evGW@r2SCAN predicts that Ga3AlN3P in R3m (under biaxial strain of -1% in the (0001) plane) has a calculated min. direct gap of 1.094 eV.

r²SCAN gives PdAgAu2 in P4/mmm an imaginary part of the interband dielectric function at 3 eV of 8.8 and an imaginary part of the interband dielectric function at 5 eV of 4.8.

HSE predicts that Lu2Si2O7 in C2/m has a calculated min. direct gap of 6.553 eV. Experiment gives it an optical gap of 7.15 eV (10 K, exciton peak in synchrotron VUV luminescence excitation).

r²SCAN predicts that a-Fe72W5B11P12 (at.%) (remark: a learned potential made the glass) has an isochoric specific heat capacity from harmonic phonons at 100 K of 0.216 J/(g K), an isochoric specific heat capacity from harmonic phonons at 150 K of 0.302 J/(g K), an isochoric specific heat capacity from harmonic phonons at 200 K of 0.352 J/(g K), an isochoric specific heat capacity from harmonic phonons at 250 K of 0.382 J/(g K), an isochoric specific heat capacity from harmonic phonons at room temperature of 0.402 J/(g K) and an isochoric specific heat capacity from harmonic phonons at 400 K of 0.424 J/(g K).

r²SCAN predicts that MgPt4Zn2Ge in P4/mmm has an electric field gradient V_zz at Mg of -0.88 ×10²¹ V/m², a magnesium electric field gradient (EFG) asymmetry parameter of 0.00, a magnitude of C_Q(Mg) of 4.23 MHz, a position of the highest-frequency peak in the magnesium NQR spectrum of 1.27 MHz, an electric field gradient V_zz at Ge of -1.84 ×10²¹ V/m² and a germanium electric field gradient (EFG) asymmetry parameter of 0.00.

r²SCAN predicts that TaCoAu in Cmcm has a d ln M/d ln V of 1.60 and a bulk modulus under hydrostatic loading of 193 GPa.

r²SCAN predicts that the (111) surface of Ba2TiNbO6 in Fm-3m (ending in half a plane of Ti over BaO3) has a direction-averaged surface stress (tensile positive) of -1.6 N/m.

r²SCAN gives Li4Y3NpSe8 in R-3m an E_hull of 6 meV/atom, a cohesive energy of 4.61 eV/atom, a theoretical density of 5.12 g/cm³ and an energy of formation including the spin-orbit interaction of -1.887 eV/atom.

r²SCAN predicts that CeNp3O8 in Cmmm has an E_hull of 0.0 meV/atom, a cohesive energy of 7.02 eV/atom, a theoretical density of 10.16 g/cm³ and an energy of formation including the spin-orbit interaction of -3.701 eV/atom.

HSE predicts that Cs2Be3Se4 in Ibam has a calculated smallest direct band-gap energy E_g,dir of 3.63 eV and a calculated band gap including spin-orbit coupling of 3.44 eV.

r2SCAN+rVV10 gives GeSbS in Pnna (evaluated at temperature T = 600 K) a phonon thermal conductivity along the a axis of 1.6 W m⁻¹ K⁻¹, a lattice thermal conductivity along the b axis of 1.5 W m⁻¹ K⁻¹ and a lattice thermal conductivity along [001] of 0.35 W m⁻¹ K⁻¹.

r2SCAN+U predicts that Sr2NiAsO6 in Fm-3m has an imaginary part of the interband dielectric function at 0.5 eV of 3.8, an imaginary part of the interband dielectric function at 0.75 eV of 14, an imaginary part of the interband dielectric function at 1 eV of 4.7, an imaginary part of the interband dielectric function at 1.25 eV of 0.93, an imaginary part of the interband dielectric function at 1.5 eV of 0.25 and an imaginary part of the interband dielectric function at 2 eV of 0.26.

r²SCAN gives Cu2SnGeAs4 in I-4 a Drude plasma energy ħΩ_p of 3.97 eV, an rms band velocity at the Fermi level of 4.88 ×10⁵ m/s, a ρ_0λ product of 17.6 ×10⁻¹⁶ Ω m², a smallest principal plasma frequency of 3.91 eV, a plasma frequency along the direction where it is highest of 4.09 eV and a figure of merit ρλ along the optimal transport axis of 17.3 ×10⁻¹⁶ Ω m².

r²SCAN predicts that MgPdRh2O6 in Cmmm has a formation energy from the elements of -1.23 eV/atom.

r²SCAN predicts that ScTiRuO6 in P-31c has a m_e* of 8.30 m_e.

r2SCAN+rVV10 with HSE06 band edges gives the point defect V(Ga) in Ga2TeS4 in I4/m (remark: further charges may be stable) a charge-state transition level (0/-) referenced to the VBM of 0.31 eV, a charge-state transition level (0/-) under the CBM of 2.28 eV, a charge-state transition level (-/2-) referenced to the VBM of 0.48 eV, a charge-state transition level (-/2-) under the CBM of 2.11 eV, a charge-state transition level (2-/3-) referenced to the VBM of 0.83 eV and a charge-state transition level (2-/3-) under the CBM of 1.75 eV.

r²SCAN predicts that a sheet of Hg6TeS3Se2 (+0.8% biaxial strain in its plane) has an average nearest-neighbor distance of 2.553 angstrom, an out-of-plane distance between the outermost atoms of 7.237 angstrom, a smallest first-neighbour distance of tellurium of 2.738 angstrom and a d_max from Te to its first coordination shell of 2.771 angstrom.

r2SCAN+rVV10 predicts that FeOsC8O8 in C2/m has a theoretical density of 3.007 g/cm³, an average nearest-neighbor distance of 1.224 angstrom, a unit-cell edge length a of 15.36 angstrom, a b of 5.590 angstrom, a cell parameter along the c axis of 6.712 angstrom and a conventional unit cell angle β of 115.7 deg.

r²SCAN predicts that WCrP2 in Pmc2_1 has a formation energy from the elements of -0.44 eV/atom.

r2SCAN+rVV10 predicts that Cs2CrAs2 in Ibam has a formation energy from the elements of -0.49 eV/atom.

r2SCAN with HSE06 band edges gives the point defect Y(Al) in YAP (yttrium orthoaluminate) (remark: further charges may be stable) a charge-state transition level (+/0) referenced to the VBM of 0.90 eV, a charge-state transition level (+/0) under the CBM of 6.46 eV, a charge-state transition level (0/-) referenced to the VBM of 6.67 eV, a charge-state transition level (0/-) under the CBM of 0.69 eV, a charge-state transition level (-/2-) referenced to the VBM of 6.92 eV and a charge-state transition level (-/2-) under the CBM of 0.44 eV.

r2SCAN+U predicts that NiOsO4 in I4_1md has an energy by which the lowest altermagnetic ordering is favored over its best non-AM competitor of -54.3 meV per magnetic atom.

r²SCAN gives Sr2Ir4Sn3Sb in P-4m2 a Sb 5s orbital occupancy per atom of 1.6, a centroid of the occupied Sb 5s PDOS (E_F = 0) of -10.24 eV, a Sb 5p orbital occupancy per atom of 3.4 and a centroid of the occupied Sb 5p PDOS (E_F = 0) of -4.09 eV.

HSE gives BaCu2GeS4 in P3_121 a calculated bandgap of 2.39 eV. In the lab, it shows a band gap of 2.47 eV (powder).